- trigonal NaSrLaBr$_{6}$ (space group P3): G0W0@r²SCAN, before the exciton calculated band gap by G0W0, before the exciton 6.70 eV
- cubic CsPbCl$_{3}$ (space group P2$_{1}$3): r²SCAN+rVV10 density 3.97 g/cm³, energy above competing phases 67 meV/atom, cohesive energy 3.33 eV/atom [experiment: CsPbCl3 (cubic perovskite, Pm-3m): density = 4.168 g/cm³ (323 K, X-ray)]
- Ba2NHI2 (space group P21/c): r²SCAN+rVV10 volume 32 Å³/atom
- SnGe (space group P63mc): HSE06+D3 calculated band gap 0.2 eV
- rhombohedral ordered RbO$_{3}$I$_{0.5}$Br$_{0.5}$ (space group R3m): PET-OMAD-S (machine-learned potential) elastic constant C44 13.78 GPa, highest zone-centre vibration of the computed cell 755.0 cm⁻¹, energy of mixing from RbO3Br and RbO3I in the R3m structure 15.99 meV/atom, Poisson's ratio (Hill average) 0.221, longitudinal speed of sound in a polycrystal 2.998 km/s, transverse speed of sound in a polycrystal 1.795 km/s
- cubic BaZrO3 (space group Pm-3m), +1.5% biaxial strain in the (001) plane: DFT-PBEsol static dielectric constant 108 [experiment: unstrained BaZrO3 (cubic perovskite, Pm-3m): static permittivity = 43]
- fcc Au: BLYP density of states within about 0.2 eV of the Fermi level 0.306 states/eV per atom, mean Fermi velocity 13.11 10⁵ m/s, shear modulus (Hill average) 6.91 GPa, Young's modulus (Hill average) 20.26 GPa, elastic constant C11 109.3 GPa, elastic constant C12 98.71 GPa [experiment: shear modulus = 27 GPa (fcc), Young's modulus = 74.5 GPa (fcc), C11 = 191 GPa (cubic, 298 K), C12 = 163 GPa (fcc, 298 K)]
- tetragonal ScTaPt$_{2}$Sn$_{2}$ (space group I-42d): r²SCAN+rVV10 magnetic moment 0.0 μB/atom
- rhombohedral Sc$_{2}$ZrP$_{2}$H$_{2}$ (space group R-3m): PBEsol with the coupling to phonons Sommerfeld coefficient γ 4.03 mJ/(mol K²)
- tetragonal V$_{2}$O$_{5}$ (space group P-4m2), non-spin-polarized: DFT-r2SCAN calculated least direct gap 1.30 eV [experiment: V2O5 (Pmmn): smallest direct gap = 2.3 eV (powder, diffuse reflectance)]
- orthorhombic WPt$_{2}$ (space group Immm): DFT-PBEsol calculated band gap 0.0 eV
- triclinic MgMo$_{2}$S$_{4}$ (space group P-1): DFT-r2SCAN volume 17 Å³/atom